Calculated properties

Task: estimate the r2SCAN+rVV10 result for C24H32N8O6S2 (P-1, No. 2).
Answer: electron density-of-states effective mass 10 m_e, electron effective density of states (Nc) at room temperature 8.3e+20 cm⁻³, energy separation to the next conduction band 0.03 eV, valence-band hole effective mass 11 m_e, effective hole mass for density of states calculations 8.6 m_e and VB effective density of states at room temperature 6.3e+20 cm⁻³

Q: What does r²SCAN give for Ag4Al5 intermetallic (C2/m, No. 12)?
A: The unscreened plasma energy of the conduction electrons is 6.85 eV, the minimum unscreened plasma energy over polarizations is 6.11 eV, the first (lowest) plasmon energy is 13.05 eV, the localized surface plasmon resonance quality factor −ε1/ε2 at 633 nm is 1.4, the solar energy absorption of an opaque layer is 19 % and the visible light transmittance of a 10 nm film is 22 %.

Task: estimate the r2SCAN+rVV10 result for TlInNpCl6 (thallium indium neptunium chloride) (P42nm, No. 102).
Answer: net spin moment 0.00 μ_B/atom

Task: estimate the r²SCAN result for Sr2RuPt3Ge4 (P-4m2).
Answer: reflectivity at 450 nm 47 %, reflectivity at 550 nm 60 %, reflectivity at 633 nm 60 % and reflectivity at 650 nm 60 %

Task: estimate the r²SCAN result for LaMnOTe2 (C2/m, No. 12).
Answer: La root mean square displacement (1D RMSD) at 0 K 0.037 Å, Mn root mean square displacement (1D RMSD) at 0 K 0.048 Å, O root mean square displacement (1D RMSD) at 0 K 0.061 Å and Te root mean square displacement (1D RMSD) at 0 K 0.040 Å

Q: What does HSE06 give for HgTl5Te2 (I4/mcm)?
A: The calculated energy band gap is 0.00 eV.

Task: estimate the r2SCAN+rVV10 result for PdAs2 (Pa-3).
Answer: atomic volume 18.1 Å^3/atom
In experiments on it, the volume is 17.87 Å³/atom (diffraction).

Q: What does r2SCANh, of the electrons alone, at long wavelengths give for TiPoO4 (Cmc21, No. 36)?
A: The birefringence is 0.070 and the index of refraction (n) is 2.380.